Simulation summary

formula & symmetry & system & method & remark & resistivity at 300 K [μΩ cm] & expt. \\
\hline
LaPtSi2 & Cmcm & - & PBEsol+SOC & - & 23.0 & - \\
Sc$_{3}$As$_{2}$Te & P6$_{3}$/mmc & - & PBEsol+SOC & - & 20.0 & - \\
Mg4RuIrGe2 & P-6m2 & - & PBEsol+SOC & - & 30.0 & - \\
NbWMo$_{4}$ & Cmmm & - & DFT (PBEsol) & - & 5.3 & - \\
Mg$_{3}$Pt$_{2}$Au & P4/mmm & - & r2SCAN meta-GGA & - & 5.1 & - \\
W & Im-3m & - & PBEsol+SOC & - & 5.4 & resistivity = 5.28 μΩ cm (polycrystal, 293 K, handbook value) \\
Ta4C3 & R3m & - & PBEsol+SOC & - & 61.0 & TaC0.75 (alloy, γ, Fm-3m): resistivity = 110.8 μΩ cm \\
Ru$_{3}$PtAl$_{4}$ & Pmmm & - & r2SCAN meta-GGA & - & 9.2 & - \\
TaSiAs & P4/nmm & - & r2SCAN meta-GGA & - & 42.0 & TaSiAs (P4/nmm): resistivity = 398 μΩ cm (nanostructure, 725 nm, 300 K, four-terminal resistance) \\
ordered Nb$_{2}$W$_{0.5}$Mo$_{0.5}$ & P$\bar{3}$m1 & - & DFT (PBEsol) & - & 8.9 & - \\
Zr3Ir2In3 & P-62m & - & DFT (PBEsol) & - & 30.5 & - \\
rock salt YBi & - & - & r2SCAN meta-GGA & - & 27.0 & resistivity = 20 μΩ cm (single crystal, 300 K, four-probe) \\
Sr$_{2}$PdAuAs$_{2}$ & P$\bar{6}$m2 & - & PBEsol+SOC & - & 20.0 & - \\
TiPtNi$_{2}$ & Cmcm & - & DFT (PBEsol) & doubtful & 24.1 & - \\
LiCaYPd$_{2}$ & Pnma & - & r2SCAN meta-GGA & - & 36.3 & - \\
ScRe2 & P63/mmc & - & PBEsol+SOC & - & 39.0 & - \\
ScMg$_{3}$B$_{8}$ & Fmmm & - & r2SCAN meta-GGA & - & 23.6 & - \\
ScTaB$_{4}$ & Immm & - & DFT (PBEsol) & - & 6.7 & - \\
Ca$_{3}$LaAl$_{8}$ & P3m1 & - & r2SCAN meta-GGA & - & 30.8 & - \\
ordered Zr$_{0.5}$Hf$_{0.5}$N & Pmma & - & r2SCAN meta-GGA & - & 18.6 & - \\
KCu$_{4}$Se$_{3}$ & P4/mmm & - & r2SCAN meta-GGA & - & 82.0 & resistivity = 180 μΩ cm (single crystal, 300 K, dc four-probe) \\
PdCu & R$\bar{3}$m & on the lattice of PdAg & DFT (PBEsol) & - & 5.3 & unstrained PdCu (Pm-3m): resistivity = 5.48 μΩ cm (polycrystal, 295 K, resistometry) \\